Computed values

AgScSnTe3 (silver scandium tin telluride) (Cmcm) was studied in r²SCAN+rVV10, where its hole mass (along a) equals 0.21 m_e, its hole mass (along b) equals 0.68 m_e and its hole mass (along c) equals 0.85 m_e.
Within r²SCAN+rVV10, C6H15N3O7 (P21) is found to have a hole mass (along b) of 24 m_e.
Within r²SCAN with HSE06 band edges, the O_i defect in AgCu3O2 (silver copper oxide) (R-3m) (growth conditions giving the lowest defect formation energy) is found to have a formation energy with Fermi level at valence band top (charge -2) of 4.75 eV.
Within r²SCAN+U, KNa2PuBr6 (potassium sodium plutonium bromide) (R3) is found to have an other spins edge below the valence band top of 1.07 eV and an other spins edge above the conduction band bottom of 1.72 eV.
AgCuS (Cmcm) was studied in DFT-r2SCAN, where its shear modulus equals 16.5 GPa, its Young's modulus equals 44.7 GPa, its Poisson ratio equals 0.35, its density equals 6.14 g/cm³, its hydrostatic bulk modulus equals 44.6 GPa and its universal anisotropy index equals 2.1. Experimentally, it has a density of 6.33 g/cm³ (stromeyerite, calculated from X-ray cell).
Within DFT-r2SCAN, Mg3InGaO6 (magnesium indium gallium oxide) (R3m) (remark: signs depend on the cell's orientation) is found to have a piezoelectric stress coefficient (e15) of -0.05 C/m², a piezoelectric stress coefficient (e22) of 0.11 C/m², a piezoelectric stress coefficient (e31) of -0.08 C/m² and a piezoelectric stress coefficient (e33) of 0.54 C/m².
intermetallic HfZrMnFe (F-43m) was studied in DFT-r2SCAN, where its reflectance (450 nm) equals 45 %, its reflectance (550 nm) equals 42 %, its reflectance (633 nm) equals 41 % and its reflectance (650 nm) equals 43 %.
Within r²SCAN+rVV10, Cu2FeAlTe4 (copper iron aluminum telluride) (P-4m2) is found to have a computed band gap of 0.5 eV.
Within DFT-r2SCAN, intermetallic NbNi3 (Pm-3n) is found to have a volume of 12 Å³/atom. When NbNi3 (Pmmn) is measured, the volume is 12.32 Å³/atom (diffraction).
Within r²SCAN+rVV10, CaBiO3 (calcium bismuth oxide) (P2_1/c) is found to have a formation energy of -2.1 eV/atom.
Within r²SCAN+rVV10, Ba8P5At (I-4) is found to have an energy above hull of 0.0 meV/atom, a density of 5.02 g/cm³ and a formation energy with spin-orbit coupling of -1.354 eV/atom.
Within r²SCAN+D3(BJ)-ATM+SOC, intermetallic Ta3W5 (Im-3m) is found to have a volume of 16 Å³/atom.
Within DFT-r2SCAN, NbCo5Al4 (P4/mmm) is found to have a nearest neighbours (Co–Al) of 2.45 Å and a nearest neighbours (Nb–Co) of 2.67 Å.
Within r²SCAN+U, Na3TiF6 (sodium titanium fluoride) (P2_1/c) is found to have a field gradient Vzz (Ti) of 8.29 ×10²¹ V/m², a field gradient's asymmetry (Ti) of 0.19, a quadrupole coupling size (Ti) of 49.5 MHz and a highest NQR line (Ti) of 10.6 MHz.
Within DD-r²SCANH, CNH6F (R3m) (+1.5% biaxial strain in the (0001) plane) is found to have a computed smallest direct gap of 11.78 eV.
Within DFT-PBEsol, the neutral Cr_Ni defect (next to 12 Ni) in intermetallic CrNi3 (P4/mmm) (Cr-rich case, periodic cell with 36 atoms) (remark: doubtful) is found to have a formation energy of 0.1 eV.